[HSE06 hybrid DFT] monoclinic copper(II) fluoride: calculated band gap = 4.70 eV
[r2SCAN meta-GGA] orthorhombic YRhP (Pnma): calculated band gap = 0.00 eV
[HSE06@PBE] rhombohedral WSSe (R3m): calculated band gap = 1.24 eV [experiment: WSSe (R3m): optical gap 1.84 eV (film, 1 layer, photoluminescence band centre)]
[HSE06@PBE] trigonal YGaN2 (P3m1), (11-20)-plane biaxial strain: -1.5%: calculated band gap = 1.92 eV
[PW91] cubic Na2Te (sodium telluride) (Fm-3m), pressurized to 6 GPa: calculated band gap = 2.63 eV
[GW (G0W0@r2SCAN)] tetragonal Ba4GeTe2 (I-42d), start: r²SCAN: calculated band gap = 1.19 eV
[DFT-LDA] cubic NiGe (nickel germanide) (P2_13): calculated band gap = 0.00 eV
[HSE06@PBE] trigonal LuF3 (lutetium fluoride) (P-3c1), uniaxial [0001] strain of +2.4%: calculated band gap = 10.68 eV
[r2SCAN+U] tetragonal Fe2O(AsO4) (I4_1md): calculated band gap = 0.34 eV
[GW (G0W0@PBE)] rhombohedral LiScS2 (R-3m): calculated band gap = 2.88 eV
[r2SCAN+rVV10] Ca4NF5 (Immm): calculated band gap = 2.69 eV
[DFT (PBE)] orthorhombic ordered Sn0.5Si0.5O2 (Cmmm): calculated band gap = 1.79 eV
[HSE06 hybrid DFT] rhombohedral NaLuO2 (R-3m): calculated band gap = 5.49 eV
[MS2] wurtzite boron phosphide: calculated band gap = 1.42 eV [experiment: BP (F-43m): band gap 2.0 eV (300 K)]
[r2SCAN+rVV10] orthorhombic ordered Ba2Hg0.5Zn0.5As2 (I222): calculated band gap = 0.72 eV
[HSE06 hybrid DFT] PbSbF9 (R-3): calculated band gap = 3.60 eV